Reported measurements

| formula | unit cell volume [Å³], measured |
|---|---|
| HfGeIr (Pnma, 12 atoms per cell, polycrystal, 295 K, powder XRD) | 195.9 |
| H2C5N2F4 (P21/c, Z = 4, 296 K, diffraction) | 603.6 |